Calculated properties

According to DFT-r2SCAN, L12 ScPt3 in Pm-3m has a ρ$_{calc}$ of 16.63 g/cm3, a decomposition energy (negative if stable) of -134 meV per atom, a cohesive energy of the solid of 6.39 eV/atom and a D(E$_F$) of 0.73 per eV per atom.
According to DFT-r2SCAN, TiNi on InGaP2(001) has a γ$_{int}$ of -0.44 J m⁻².
According to DFT-HSE06, scheelite-type CaZnF$_4$ has a theoretical energy gap of 7.76 eV.
According to PET-MAD-S 1.6 (machine-learned potential), beryllium zinc sulfide (Be$_2$Zn$_5$S$_7$) in No. 160 has a volume per atom of 18.1 Å³ per atom.
According to r2SCAN with spin–orbit coupling, As2P in P1 has a spin splitting ΔE$_{VB}$ of 18 meV, a valence-band spin-splitting strength α$_v$ of 0.63 eV Å and a conduction-band spin splitting of 4 meV.
At the DFT-r2SCAN level, RbPaWO6 in Imma shows an electric field gradient (EFG) V$_{zz}$ at tungsten nuclei of 10.3 ×10²¹ V/m² and an EFG asymmetry (W) of 0.08.
At the r2SCAN+rVV10 level, MnHfSi$_2$Se$_6$ in No. 146 (temperature: 300) (remark: without scattering by spins) shows a phonon thermal conductivity κ$_{ph}$ in the direction where it is highest, from the Boltzmann equation with r2SCAN at room temperature of 3.96 W/mK, an average lattice thermal conductivity κ$_L$ at room temperature without isotope scattering (Boltzmann transport equation, r2SCAN) of 3.06 W/mK, a r2SCAN phonon thermal conductivity in the a direction at room temperature from Boltzmann transport theory of 3.96 W/mK, a lattice contribution to the thermal conductivity along b at room temperature (Boltzmann transport, r2SCAN meta-GGA) of 3.96 W/mK and a c-axis phonon thermal conductivity κ$_{ph}$ at room temperature (Boltzmann transport equation, r²SCAN meta-GGA) of 1.16 W/mK.
According to WC, BaCuCrAs2 in I-4m2, No. 119 (spins 120° spiral) has a theoretical energy gap of 0.00 eV.
At the DFT (LDA) level, tungsten nitride (WN) in No. 62 shows a volume per atom of 9.7 Å³ per atom. Experiment gives WN (P-6m2) a volume of 10.23 Å³/atom (diffraction).
At the r2SCAN+rVV10 level, Sr3Y3MgTe8 in R-3m shows a DOS(E$_F$) of 0.24 per eV per atom.
At the DFT-r2SCAN level, intermetallic Ba$_2$Ag$_3$Ga in No. 44 shows a site-projected magnetic moment of Ba of 0.03 μB and a site-projected magnetic moment of Ga of 0.11 μB.
At the DFT-r2SCAN level, a random alloy of ZrGe1.5Si0.5 in Cmcm shows an enthalpy of formation of -0.63 eV/atom.
At the r2SCAN+rVV10 level, C$_{10}$H$_{22}$O$_2$ in No. 14 shows a formation energy relative to the convex hull of 69 meV per atom, a cohesive energy of the solid of 4.24 eV/atom and a ρ$_{calc}$ of 1.20 g/cm3.
According to DFT-HSE06, a complex of Ti incorporated on the Hf sublattice and C incorporated on the O sublattice in monoclinic HfO$_2$ in No. 14 has a (+4/+2) defect level above the top of the valence band of 2.30 eV, a (+4/+2) defect level below the bottom of the conduction band of 3.39 eV, a (+2/−2) defect level above the top of the valence band of 3.18 eV and a (+2/−2) defect level below the bottom of the conduction band of 2.50 eV.
According to PBEsol+U, LaLuCu$_2$O$_2$Te$_2$ in No. 99 (at the lattice parameters of LaLuCu$_2$O$_2$Se$_2$) has a theoretical energy gap of 1.29 eV.
According to DFT-r2SCAN, In$_6$Ga$_4$Al$_2$GeSb$_{11}$ in No. 42 has a theoretical width of the largest electronic gap close to E$_F$ of 0.240 eV and a theoretical energy separation between the highest filled and lowest empty states of 0.000 eV.
According to r2SCAN+rVV10 with HSE06 band edges, NbO$_2$(100) (I4$_1$/a)/SiC(110) (F$\bar{4}$3m) has a valence band discontinuity ΔE$_v$ (positive if higher in NbO$_2$) of -0.11 eV and a conduction band discontinuity ΔE$_c$ (positive if higher in NbO$_2$) of -0.82 eV.
At the DFT-r2SCAN level, calcium zinc tungsten nitride (CaZn$_2$WN$_4$) in No. 31 (for T = 600 K) shows an intragrain lattice thermal conductivity along a for a grain size of 100 nm of 3.9 W/mK, a single-grain lattice thermal conductivity κ$_l$ (b axis, 100 nm grain) of 2.6 W/mK and an intragrain lattice thermal conductivity along c for a grain size of 100 nm of 3.5 W/mK.
According to DFT-r2SCAN, sodium rhodium zirconium oxide (Na$_2$Rh$_2$ZrO$_6$) in No. 12 has an enthalpy of formation of -1.93 eV/atom.
According to B3LYP, BiTeI in No. 156 (remark: it relaxed far from the starting structure) has a NAC-corrected ω$_{max}$ at Γ of 146 1/cm.
At the r2SCAN+rVV10 level, RuIn$_3$(100) (P4$_2$/mnm) with a CdS(11$\bar{2}$0) (P6$_3$mc) overlayer shows an ideal work of separation (W$_{sep}$) of 1.14 J m⁻², a shortest nearest-neighbour distance across the interface of 2.52 angstrom and a potential step due to the interface dipole of 0.34 eV.
According to DFT-HSE06, Ba6TeSe3S2 in C2/m has a theoretical minimum direct band gap of 2.59 eV, a bandgap calculated with spin–orbit coupling (SOC) of 2.35 eV and a theoretical minimum direct band gap with spin-orbit coupling of 2.40 eV.
At the DFT-r2SCAN level, lithium niobium oxide (LiNb$_{13}$O$_{33}$) in No. 12 (shear strain of +2.25% between the [100] and [010] directions) shows a shear stress σ$_s$ of 0.411 GPa.
At the r2SCAN+U level, MnSeO4 in Cmcm shows a one-dimensional rms displacement of Mn atoms at 298 K of 0.096 angstrom, a one-dimensional rms displacement of Se atoms at 298 K of 0.080 angstrom and a one-dimensional rms displacement of O atoms at 298 K of 0.106 angstrom.
According to r2SCAN+rVV10, InGa7As8 in F-43m has an elastic shear modulus of 44 GPa and an elastic modulus (E) of 110 GPa.
According to DFT-r2SCAN, barium gallium aluminum germanide (Ba$_3$GaAlGe$_2$) in No. 44 has a bare intraband plasma frequency ħω_p of 2.06 eV, a minimum unscreened plasma energy over polarizations of 0.64 eV, a lowest volume plasmon energy E$_p$ of 0.62 eV, a width of the transparent window on the high-energy side of the plasmon of 0.00 eV, a solar absorptance of an opaque sample of 58 % and a T$_{vis}$ of a 10 nm film of 31 %.
At the r2SCAN+rVV10 level, CoSi$_2$(111) (fluorite structure) covered by Al(001) shows an equilibrium interface separation d$_{eq}$ of 1.92 angstrom.
According to r2SCAN+rVV10, calcium ytterbium indium selenide (CaYbInSe$_4$) in No. 62 has a formation energy relative to the convex hull of 43 meV per atom, a cohesive energy of the solid of 4.12 eV/atom, a ρ$_{calc}$ of 5.30 g/cm3 and a formation energy with SOC of -1.571 eV/atom.
According to r2SCAN with HSE06's shift, glassy Al$_{29.4}$B$_{5.9}$Si$_{3.9}$O$_{60.8}$ (remark: a learned potential made the glass) has a theoretical Tauc bandgap E$_g$ of 5.883 eV and a refractive index n at λ = 633 nm of 1.630.
According to DFT-r2SCAN, intermetallic Pt$_3$CuAg$_2$ in No. 162 has a ρ$_{calc}$ of 15.68 g/cm3, a decomposition energy (negative if stable) of 25 meV per atom, a cohesive energy of the solid of 4.54 eV/atom and a D(E$_F$) of 0.36 per eV per atom.
According to DFT-r2SCAN, lanthanum aluminum silicide (La$_3$Al$_3$Si$_2$) in No. 63 has a DOS(E$_F$) of 0.60 per eV per atom.
At the DFT-HSE06 level, the (110) surface of SrCaMo2O8 in I-4m2 (ending in 2 O over CaMo, from the bulk band edges) shows a surface EA of 3.84 eV.